First-principles data

When Cs$_2$AgCl$_5$ (space group I4mm) is calculated with HSE06, the calculated least direct gap is 1.27 eV and the calculated band gap with spin-orbit coupling is 1.03 eV.
When RuPt (space group P-3m1) is calculated with r2SCAN, the resistivity from phonons at 300 K (in the basal plane) is 12.56 μΩ cm, the resistivity from phonons at 300 K (along c) is 25.93 μΩ cm, the electron-phonon coupling constant λ is 0.694 and the electrons' mean free path at 300 K is 4.258 nm.
In experiments on unstrained GaP0.5As0.5 (alloy, F-43m), the band gap is 2.0 eV (300 K). We ran WC on CuAu-ordered GaP$_{0.5}$As$_{0.5}$ (under biaxial strain of +2% in the (001) plane, other dimensions fixed) and found that its calculated band gap is 0.58 eV.
When pilsenite (Bi4Te3) (space group R-3m) is calculated with r2SCAN+rVV10, the states at the Fermi level is 0.020 per eV per atom.
We ran TASK on C10H15N3O8 (space group P1) and found that its calculated smallest direct gap is 5.255 eV.
We ran r2SCAN on Na2CaHfTe4 (space group No. 10) and found that its formation energy is -1.28 eV per atom.
We ran LDA on YCuAs (space group P$\bar{6}$m2) and found that its volume is 17.9 Å³ per atom.
We ran r2SCAN on Sc$_7$In (space group Fm$\bar{3}$m) and found that its shear modulus is 34.1 GPa, its Young's modulus is 85.6 GPa, its Poisson ratio is 0.25, its density is 3.68 g/cm³, its hydrostatic bulk modulus is 57.9 GPa and its universal anisotropy index is 1.6.
We ran r2SCAN on a disordered solid solution of Zn$_x$Pd$_{1-x}$S (x = 0.633) (space group F$\bar{4}$3m) (remark: The cell didn't keep the structure that is given, since its atoms lie 0.35 Å (rms) from their sites and it was strained by 6%, so its values are those of a distorted form) and found that its volume is 19.1 Å³ per atom.
When Ti5Pd4Cu (space group Pmmm) is calculated with r2SCAN (remark: metallic, and in good metals electrons carry most of the heat), the bulk over shear modulus is 2.63, the longitudinal sound speed is 5.45 km/s, the transverse sound speed is 2.74 km/s, the mean sound speed is 3.07 km/s, the Debye temperature is 369 K and the minimum lattice thermal conductivity is 0.99 W/(m K).
When BaBi$_2$Se$_4$ (space group R$\bar{3}$m) is calculated with rVV10, the mean electron effective mass is 0.16 electron masses.
We ran HSE06 on the Ti–Ga complex (Ti$_\text{Hf}$–Ga$_\text{Hf}$) in ordered Hf$_{0.5}$Zr$_{0.5}$O$_2$ (space group Pc) (atomically ordered alloy) (remark: the host may rearrange around Ga_Hf–Ti_Hf(+2); the host may rearrange around Ga_Hf(+1)) and found that its binding energy (positive if they attract) (Ga_Hf(+1) + Ti_Hf(+1) → Ga_Hf–Ti_Hf(+2)) is 0.23 eV.
We ran HSE06 on BaCd$_2$Sb$_2$ (space group Fmmm) and found that its density of states within about 0.4 eV of the Fermi level is 0.042 states/eV per atom and its highest zone-centre vibration of the computed cell is 146.6 cm⁻¹.
We ran r2SCAN on TiNi$_4$Zn$_5$ (space group P4/mmm) and found that its electrons per atom (filled shells, Ti 3d) is 3.2, its band centre from the Fermi level (filled shells, Ti 3d) is -1.59 eV, its electrons per atom (filled shells, Ni 3d) is 9.1, its band centre from the Fermi level (filled shells, Ni 3d) is -1.81 eV, its electrons per atom (filled shells, Zn 3d) is 10 and its band centre from the Fermi level (filled shells, Zn 3d) is -7.41 eV.
When Fe$_2$Pt$_8$Ga (space group C2/m) is calculated with r2SCAN, the net magnetic moment is 0.79 μB per atom.
When P6$_3$/mmc Tb (0001) on top of Fm$\bar{3}$m TiN (100) is calculated with r2SCAN+rVV10, the work of separation is 2.41 J/m², the shortest distance across is 2.39 Å and the contact potential is 0.588 eV.
When KNa$_4$SbO$_5$ (space group C2/m) is calculated with r2SCAN, the quadrupole coupling size (Sb) is 340 MHz and the highest NQR line (Sb) is 102 MHz.
We ran r2SCAN on CaGaF$_5$ (space group C2/c) and found that its elastic constant (C44) is 40.8 GPa, its elastic constant (C55) is 61.1 GPa, its elastic constant (C66) is 20.2 GPa, its elastic constant (C15) is 58.8 GPa, its elastic constant (C25) is -20.1 GPa and its elastic constant (C35) is -22.6 GPa.
We ran r2SCAN on SrS$_2$O$_7$ (space group P$\bar{1}$) and found that its electronic permittivity is 2.01, its ionic permittivity is 2.58, its refractive index is 1.42, its birefringence is 0.023, its reflectance below the gap is 0.030 and its electronic polarisability is 11.4 Å³ per formula unit.
We ran r2SCAN on ScHfNiSi$_2$ (space group C2/m) and found that its elastic constant (C11) is 277 GPa, its elastic constant (C12) is 97.3 GPa, its elastic constant (C13) is 85.2 GPa, its elastic constant (C22) is 260 GPa, its elastic constant (C23) is 95.9 GPa and its elastic constant (C33) is 263 GPa.
When SiTeS (space group P2$_1$/c) is calculated with r2SCAN, the density is 3.32 g/cm³, the energy above competing phases is 24 meV/atom and the cohesive energy is 3.71 eV/atom.
When AcScO$_2$S (space group P4mm) is calculated with r2SCAN, the mean Bader basin volume (Sc) is 9.7 Å³, the mean Bader basin volume (Ac) is 22.4 Å³, the mean Bader basin volume (O) is 15.7 Å³ and the mean Bader basin volume (S) is 32.8 Å³.
We ran r2SCAN on Mg$_3$NiIr$_2$In$_3$ (space group P$\bar{6}$2m) and found that its resistivity times mean free path along worst axis is 18.6 ×10⁻¹⁶ Ω m².
When a sheet of Ca2In2S5 (two layers, parallel, S over a deeper S) is calculated with evGW0@PBEsol, the calculated smallest direct gap is 2.271 eV.